Calculated properties

Experimentally, unstrained Bi2SeTe2 (ordered tetradymite, quintuple layers Te-Bi-Se-Bi-Te, R-3m) has a highest zone-centre phonon of 154.6 cm⁻¹ (single crystal, 10 K, Raman scattering). When tetradymite-type Bi2SeTe2 (+5.4% [11-20]/[1-100] shear strain) is calculated with rVV10 (remark: without LO-TO splitting), the highest phonon wavenumber at q = 0 (without LO–TO splitting) is 142 cm^-1.

We ran r2SCAN+rVV10 on IOY in P4/nmm, No. 129 and found that its atomic volume is 23.6 Å³/atom.